Simulation summary

According to r²SCAN, tetragonal Ni₅AlSb in P4/mmm, tetragonal has a V/N of 12.9 Å³/atom.
According to PET-OMat-S (machine-learned potential), orthorhombic DyRuNi in Imma, orthorhombic (under biaxial strain of -3.6% in the (100) plane) has a V/N of 15.9 Å³/atom.
At the r²SCAN level, orthorhombic MnNi₄ in Cmmm, orthorhombic shows a V/N of 11.0 Å³/atom.
According to AM05, tetragonal Nb₂MoRu₄Ag in P4/mmm, tetragonal (under biaxial strain of -3% in the (001) plane) has a V/N of 14.9 Å³/atom.
According to r2SCAN+U, triclinic SrCo₂SbF₈ in P-1, triclinic has a V/N of 13.8 Å³/atom.
According to PBE+D3, zircon-type ytterbium vanadate has a V/N of 13.1 Å³/atom. In experiments on it, the volume is 12.87 Å³/atom (diffraction).
According to PET-OMat-S (machine-learned potential), LuPd2Ag in P4/mmm has a V/N of 17.6 Å³/atom.
According to r²SCAN, Li3Ce3MnSe8 in R-3m has a V/N of 25.1 Å³/atom.
According to r²SCAN, tetragonal TaVMo in P4/nmm, tetragonal has a V/N of 15.6 Å³/atom.
At the r2SCAN+rVV10 level, triclinic C₁₅H₁₈N₂O₄S in P-1, triclinic shows a V/N of 9.1 Å³/atom.
At the WC level, zinc-blende cadmium(II) selenide in F-43m, cubic (under biaxial strain of -3% in the (111) plane) shows a V/N of 27.5 Å³/atom. As measured, unstrained CdSe (P63mc) has a volume of 28.05 Å³/atom (diffraction).
According to r2SCAN+U, orthorhombic K₃Ni(CO₃)(PO₄) in Pmmn, orthorhombic has a V/N of 13.6 Å³/atom.